Simulation summary

According to DFT-PBEsol, scheelite SrWO4 (space group I41/a) (remark: without LO-TO splitting) has a top optical phonon of 912 cm⁻¹. Experimentally, it has a highest zone-centre phonon of 921 cm⁻¹ (room-temperature Raman scattering).